Calculated properties

LiYRh4 (P63mc) by r²SCAN => mass per unit volume 8.56 g cm⁻³, cohesive energy 5.04 eV/atom, total density of states (TDOS) at E_F 0.615 per eV per atom
aluminum-doped 4H-SiC with a doping concentration of 10^20.24 cm⁻³, annealed at 1200 °C after growth at 1700 °C, an anion share of 1 and a hydrogen pressure of 10^−1 bar by r2SCAN (remark: hydrogen from H2 or its compound with the anion, whichever gives it the lower chemical potential; in holes, at the solubility limit) => log10 of the doping limit in cm⁻³ 19.73
c-BP by PET-MAD-S 1.6 (machine-learned potential) => mean κ_lat (T = 300 K) 452.8 W/(m K), average lattice thermal conductivity of the isotopically pure crystal at room temperature 498.9 W/(m K) [experiment: thermal conductivity = 490 W/(m K)]
cubic Laves phase LaRu2 by r²SCAN (remark: the magnetic order is undecided) => net magnetic moment μ 0.1 Bohr magnetons per atom
MnScO3 (P6_3cm) by r²SCAN => site magnetic moment (max.) 3.13 Bohr magnetons [experiment: ordered moment = 4 μB (hexagonal, for Mn, 4.2 K, approximate)]
ordered Sc0.5In0.5N (P3m1), under biaxial strain of -3% in the (0001) plane by GGA-PBEsol => Hill shear modulus 45.20 GPa, Young's modulus E in the Hill approximation 124.0 GPa, second-order elastic constant C11 241.8 GPa, second-order elastic constant C12 140.3 GPa, second-order elastic constant C13 116.7 GPa
PbF2 (Fm-3m), at 5 GPa by PBE0@PBE => computed minimum direct band gap 6.523 eV [experiment: PbF2 (Fm-3m) at ambient pressure: band gap = 5.84 eV (298 K, reflectance)]
TiH (Fm-3m) by r²SCAN => B 148 GPa, shear elastic modulus 45 GPa, elastic modulus (E) 123 GPa
In3Te4 (R-3m) by r2SCAN+rVV10 => average volume per atom 31 A^3/atom
fcc Al, under biaxial strain of +0.75% in the (001) plane by GGA-PBEsol => computed electronic band gap 0.0 eV [experiment: unstrained Al (Fm-3m): band gap = 0 eV (a metal, no gap)]
Y2NiRuO6 (P21/c) by r²SCAN => site magnetic moment (max.) 1.57 Bohr magnetons, μ_0M_s 0.00 T, energy change from FM to the most stable non-FM ordering -43 meV per magnetic atom
MgAlCrO4 (Imma), double counting: following, kelvin: 600 by PBEsol+DMFT at 600 K => relative DMFT spectral weight of the magnetic ions at the poorer gap edge (taken as 0 for no gap or a gap set by a wide band) 79 %, site-averaged persistent magnetic moment μ_Cr in DMFT 2.9 Bohr magnetons
Ca2ReGeC (Pnma) by GGA-PBE => mass per unit volume 5.00 g cm⁻³, formation energy with respect to competing phases 415 meV/atom, cohesive energy 4.62 eV/atom, total density of states (TDOS) at E_F 0.28 per eV per atom
Ti5AlSn3 (P6_3/mcm) by r²SCAN => mass per unit volume 6.32 g cm⁻³, formation energy with respect to competing phases -27 meV/atom, cohesive energy 4.52 eV/atom
antifluorite K2O (Fm-3m) by r²SCAN => computed electronic band gap 2.2 eV
FeI3 (R-3) by r2SCAN+rVV10 => mass per unit volume 5.24 g cm⁻³, formation energy with respect to competing phases 11 meV/atom, cohesive energy 2.61 eV/atom